## La2O2Te (space group I4/mmm)
DFT (r2SCAN) results
shear modulus: 36 GPa
Young's modulus: 92 GPa

## monoclinic Al₂Y₄O₉, Mg atom occupying an Al lattice site (Mg_{Al}), site 4e at 0.35 0.68 0.89
r2SCAN with HSE06 band edges results
transition level above valence band (0/-1): 1.53 eV
transition level below conduction band (0/-1): 4.51 eV

## Rb2W2O7 (space group P21/c)
DFT (r2SCAN) results
gap slope with pressure: -31.6 meV/GPa
calculated gap slope with log volume: 1.51 eV
calculated least direct gap slope with log volume: 1.17 eV
hydrostatic bulk modulus: 47.9 GPa

## FeCd₂I₆ (space group No. 12)
r2SCAN+U+rVV10 results
net moment: 0.00 μB/atom

## C₆H₁₀CoO₆ (space group No. 15)
r2SCAN+U+rVV10 results
electrons per atom (filled shells, O 2p): 4.7
band centre from the valence band top (filled shells, O 2p): -3.83 eV

## B2 ThTe, (111) face, outermost layer a half layer of Th, subsurface Te
r2SCAN+rVV10 results
outer atoms move out from slab middle (Th): -0.33 Å

## MgGe₂O₅ (space group No. 2), at 300 K
DFT (r2SCAN) results
frequency below which heat is carried (50%): 88 cm-1
frequency below which heat is carried (90%): 251 cm-1

## Mg₂SrBr₆ (space group No. 162)
r2SCAN+rVV10 results
mean electron mass: 0.31 m_e

## ZnTiHfC (space group No. 160)
DFT (r2SCAN) results
field gradient Vzz (Hf): 13.7 ×10²¹ V/m²
field gradient's asymmetry (Hf): 0.00
quadrupole coupling size (Hf): 1113 MHz
highest NQR line (Hf): 238 MHz
field gradient Vzz (Ti): 2.82 ×10²¹ V/m²
field gradient's asymmetry (Ti): 0.00

## C24H20N2O10Pb2 (space group P-1)
r2SCAN+rVV10 results
electrons per atom (filled shells, Pb 6p): 0.9
band centre from the valence band top (filled shells, Pb 6p): -3.25 eV
electrons per atom (filled shells, C 2p): 2.6
band centre from the valence band top (filled shells, C 2p): -4.60 eV
electrons per atom (filled shells, O 2p): 4.7
band centre from the valence band top (filled shells, O 2p): -3.49 eV

## SnIn₃Au₂ (space group No. 160)
DFT (r2SCAN) results
unscreened plasma energy of free electrons: 6.66 eV
lowest plasmon: 11.88 eV
plasmonic quality −ε1/ε2 at 633 nm: 0.50
sunlight absorbed by an opaque piece: 26 %
daylight through a 10 nm film: 12 %
width of hyperbolic range: 0.00 eV

## NiLa₂O₄ (space group No. 139), +4.5% uniaxial strain along [001], other dimensions held
LDA+U results
remark: not the ground state
largest spin moment on one atom: 1.778 μB
experiment: unstrained NiLa2O4 (P42/ncm): ordered moment = 1.7 μB (for Ni, roughly)

## CrB-type ScSi
DFT (r2SCAN) results
interband ε2 (3 eV): 15
interband ε2 (5 eV): 12

## AuRuF₆ (space group No. 166)
DFT (PBEsol) results
remark: doubtful
hole mass (harmonic mean over directions): 3.123 m_e

## Ir₃Y₂Si₅ (space group No. 72), (110) face, outermost layer a half layer of Y, subsurface 2 Si
DFT (r2SCAN) results
work function: 4.09 eV

## Ca(VO)2(PO4)2 (space group Fdd2)
hybrid DFT (HSE06) results
calculated least direct gap: 3.29 eV

## SnNiRhHf (space group No. 216)
PBEsol+DMFT results
largest lasting moment of a d shell in the paramagnet: 0.102 μB
largest instantaneous moment of a d shell: 1.165 μB
mass enhancement of the quasiparticles: 1.212

## Sr2ZnZrSe5 (space group Cmc21)
r2SCAN+rVV10 results
mean Bader charge (Sr): 1.52 e
mean Bader charge (Zn): 0.77 e
mean Bader charge (Zr): 2.07 e
mean Bader charge (Se): -1.18 e

## hexagonal TaS₂ (0001)/orthorhombic MgTe₂O₅ (110)
r2SCAN+rVV10 with HSE06 band edges results
remark: this method failed a lab check: a barrier's change between two metals on one substrate
electron barrier: 2.97 eV
hole barrier: 0.301 eV

## Ba8Bi5Te (space group I-4), P substituting for Bi (site 2 of 2), 1 in 10
DFT (PBEsol) results
substitution energy: 0.10 eV

## FeCrHf (space group No. 74)
DFT (r2SCAN) results
colour CIELAB (L*): 81
colour CIELAB (a*): 0.00
colour CIELAB (b*): 2
colour CIELAB (C*): 2

## W2Te3Se (space group P3m1)
r2SCAN+rVV10 results
remark: with spin-orbit coupling
energy above competing phases: 57 meV/atom

## film of trigonal BaZnO₂ (101̄0) on hexagonal InGaO₃ (0001)
r2SCAN+rVV10 results
work of separation: 2.30 J/m²
shortest distance across: 1.78 Å
interface dipole: -2.01 eV

## Bi₂S₃ (space group No. 167)
LC-ωPBE results
calculated smallest direct gap: 6.000 eV
experiment: Bi2S3 (Pnma): smallest direct gap = 1.7 eV (electrodeposited film)

## V₂NbTa₄ (space group No. 65)
BLYP results
remark: doubtful: it includes the strain energy of another functional's geometry
energy of formation: 0.06 eV/atom

## SnCsSe₃ (space group No. 2)
r2SCAN + spin-orbit coupling results
remark: The undoped crystal's own electrons and holes change the coefficient by 10 μV/K or more up to 10¹⁸ per cm³ at 900 K, and the second set's often at heavier doping and lower temperature too. Those values hang on the gap, and on giving electrons and holes the same relaxation time. r2SCAN usually makes a gap too narrow. HSE06 gives these bands a gap of 1.89 eV
undoped conductivity over relaxation time (best conducting, 900 K): 0.0043 ×10¹⁸ per Ω m s
undoped conductivity over relaxation time (second, 900 K): 0.0014 ×10¹⁸ per Ω m s
undoped conductivity over relaxation time (third, 900 K): 0.00085 ×10¹⁸ per Ω m s

## B11 AgZr
vdW-DF2 results
energy of formation: -0.12 eV/atom

## HgPm₄S₂ (space group No. 194)
r2SCAN+rVV10 results
shear modulus: 25 GPa
Young's modulus: 67 GPa

## Nb₄BaK₃O₁₂ (space group No. 229)
G0W0 from r2SCAN results
narrowing of the bands at the Fermi level by G0W0 from r2SCAN: 1 %
occupied bandwidth by G0W0 from r2SCAN: 0.41 eV
quasiparticle weight Z at the Fermi level by G0W0 from r2SCAN: 0.656

## Al₃Cu₂AgZr₂Sc (space group No. 38)
DFT (PBEsol) results
volume: 16.9 Å³/atom

## FeCuLuBaO₅ (space group No. 99)
r2SCAN+U and HSE06 results
largest longitudinal e: 2.32 C/m²
largest longitudinal d: 28.3 pC/N
largest shear d: 23.5 pC/N
size of hydrostatic d: 20.1 pC/N
largest longitudinal g: 125 mV m/N
largest thickness coupling k2: 24.4 %

## Ti2Ta3Ge3 (space group P63/mcm)
DFT (r2SCAN) results
nearest neighbours (Ti–Ti): 2.59 Å
nearest neighbours (Ti–Ge): 2.64 Å
nearest neighbours (Ta–Ge): 2.66 Å